FeIr₃ in #194, pH: 7; a Pourbaix diagram (r2SCAN, with tabulated energies of ions and oxides); ΔG_pbx (pH 7, 1.23 V) 2.39 eV/atom; fraction of atoms, not counting oxygen and hydrogen, that pass into solution or the gas phase at pH 7 and a potential of 1.23 V 0.00 %; Pilling–Bedworth ratio for the O-containing solids formed at pH 7 and 1.23 V 2.2
Bi₂Ca₃O in #63, pH: 7; a Pourbaix diagram (r2SCAN+rVV10, with tabulated energies of ions and oxides); ΔG_pbx (pH 7, 1.23 V) 3.09 eV/atom; fraction of atoms, not counting oxygen and hydrogen, that pass into solution or the gas phase at pH 7 and a potential of 1.23 V 60 %; Pilling–Bedworth ratio for the O-containing solids formed at pH 7 and 1.23 V 0.5